Crystal & Space group & System & Functional & Remark & Result & observed \\
\hline
La₄P₃Cl & Cmmm & - & r²SCAN+rVV10 & - & plasma frequency 3.66 eV; rms Fermi velocity 5.99 ×10⁵ m/s; resistivity times mean free path 23.1 ×10⁻¹⁶ Ω m²; lowest plasma frequency 3.38 eV; highest plasma frequency 3.80 eV; resistivity times mean free path along best axis 21.4 ×10⁻¹⁶ Ω m² & - \\
NaHgNpCl₆ & P312 & - & r²SCAN+rVV10 & - & volume 28.0 Å³/atom & - \\
rock-salt TiC & - & dilute Pd impurity & DFT-r2SCAN & it replaces Ti & heat of solution at saturation 3.42 eV; change of volume 0.9 Å³ per solute atom & - \\
Ti₃Ni₄ & I4/mmm & - & PET-OMat-S (machine-learned potential) & - & volume 13.1 Å³/atom & Ti3Ni4 (R-3): volume 13.03 Å³/atom (293 K, diffraction) \\
Cd₂HfO₄ & C2/m & +1.5% isotropic strain within the (001) plane & DFT-HSE06 & - & calculated band gap 3.14 eV & - \\
CaZn₃₁O₁₆S₁₆ & C2 & - & r²SCANh & - & volume 15.3 Å³/atom & - \\
ZrZnAl₂ & P4/mmm & - & DFT-r2SCAN & - & bulk modulus 112 GPa & - \\
LuNi₂Al₃ & P6/mmm & He at an interstitial site & DFT-r2SCAN & - & change of the cell's net moment with one He atom added 0.00 μB & - \\
HfZrO₄ & Pc & Y substituting for Zr neighboring La substituting for Zr, ordered alloy phase & DFT-HSE06 & - & binding energy (positive if they attract) (La_Zr(0) + Y_Zr(0) → La_Zr–Y_Zr(0)) 0.66 eV; binding energy (positive if they attract) (La_Zr(-1) + Y_Zr(-1) → La_Zr–Y_Zr(-2)) -0.15 eV & - \\
Mg₂AsH & P2₁/m & - & DFT-r2SCAN & - & volume 21.1 Å³/atom & - \\
SnWO₅ & C2 & In substituting for Sn, substitution level 1/4 & optB86b-vdW & - & net spin moment of the cell 1.001 μB; largest spin moment on one atom 0.578 μB & - \\
Ti₂ReB₂ & P4/mbm & - & DFT-r2SCAN & - & shear modulus 203 GPa; Young's modulus 485 GPa; Poisson ratio 0.19; density 9.06 g/cm³; hydrostatic bulk modulus 262 GPa; universal anisotropy index 0.05 & - \\
BaSrIn₂P₂ & P3̄m1 & - & MACE-MPA-0 (machine-learned potential) & - & formation energy -0.62 eV/atom & - \\
NbO2F & Ima2 & electrons & r²SCAN with spin–orbit coupling & - & Seebeck coefficient at 600 K (doping 1e+18 per cm³) -663 μV/K; Seebeck coefficient at 600 K (doping 1e+19 per cm³) -464 μV/K; Seebeck coefficient at 600 K (doping 1e+20 per cm³) -266 μV/K; Seebeck coefficient at 600 K (doping 1e+21 per cm³) -81 μV/K & - \\
Ti₆Nb₄CoPd & I4/mmm & +1.5% isotropic strain within the (110) plane & DFT-r2SCAN & doubtful & energy relative to the unstrained cell 2.096 meV/atom & - \\
Mg₃Ti₂VN₆ & P1̄ & - & DFT-r2SCAN & - & distance to the next valence band of its spin 0.25 eV & - \\